Q: What unit cell volume has been measured for Ba2FeMoO6 (double perovskite, Fm-3m, 40 atoms per cell)?
A: 523.6 Å³.

Q: What unit cell volume has been measured for CeGeO4 (scheelite, I41/a, Z = 4)?
A: 284.2 Å³.

Q: What unit cell volume has been measured for UPt3 (hcp, P63/mmc, Z = 2)?
A: 140.8 Å³.

Task: give the experimental result for CaV4Cu3O12 (Im-3, 40 atoms per cell, diffraction).
Answer: unit cell volume 386.5 Å³